Calculated properties

Crystal & Space group & System & lab value & Method & Remark & Result \\
\hline
Co₅MnSe₈ & F4̄3m & - & - & DFT (r2SCAN) & without LO-TO splitting & highest-frequency Γ mode without LO–TO splitting 288 cm^-1 \\
Ba₂SiTe₄ & P2₁/m & - & - & r²SCAN+rVV10 & - & % change in a per 1% change in cell volume 0.53; Δb/b (%) per 1% ΔV/V 0.31; percent c-axis strain at 1% volumetric strain 0.10 \\
Sr2Cu4Sb3As & P-4m2 & - & - & DFT (r2SCAN) & - & plasma frequency 4.38 eV; rms Fermi velocity ⟨v_F²⟩^(1/2) 6.98 ×10⁵ m/s; electrical resistivity times electron MFP 19.5 ×10⁻¹⁶ Ω m²; smallest intraband plasma frequency 2.24 eV; largest principal value of ω_p 5.12 eV; resistivity × MFP along the best axis 14.6 ×10⁻¹⁶ Ω m² \\
BaSnSi3O9 & P-6c2 & electrons & - & r²SCAN+SOC & - & absolute Seebeck coefficient S(T = 900 K) at doping level N = 1e+18 cm⁻³ -553 μV/K; absolute Seebeck coefficient S(T = 900 K) at doping level N = 1e+19 cm⁻³ -356 μV/K; absolute Seebeck coefficient S(T = 900 K) at doping level N = 1e+20 cm⁻³ -172 μV/K \\
MgCu₂SiS₄ & I4̄2m & Sb_Si defect, on 1 of 4 sublattice sites & undoped MgCu2SiS4 (Pmn21): band gap 3.2 eV (powder, UV/Vis/NIR diffuse reflectance) & hybrid DFT (HSE06) & - & theoretical widest band gap in the vicinity of the Fermi level 1.299 eV; theoretical energy gap between occupied and unoccupied states 0.000 eV \\
LaIrPdGe₂ & P4/nmm & - & - & DFT (r2SCAN) & - & shear modulus G 35.1 GPa; modulus of elasticity in tension 97.1 GPa; negative ratio of transverse to axial strain 0.38; theoretical density 10.1 g/cm^3; bulk modulus under hydrostatic loading 137 GPa; universal anisotropy index (5G_V/G_R + K_V/K_R − 6) 1.4 \\
ScZnAlGe₂ & P3m1 & - & - & DFT (r2SCAN) & - & interband ε_2 at 3 eV 22; interband ε_2 at 5 eV 11 \\
1L-PtTeS/1L-GeSe & - & - & - & r²SCAN+rVV10 & unreliable, as it has next to no gap & interfacial binding energy (E_b) 22.4 meV/Å^2; d_interlayer 3.00 angstrom; interface dipole 0.642 eV \\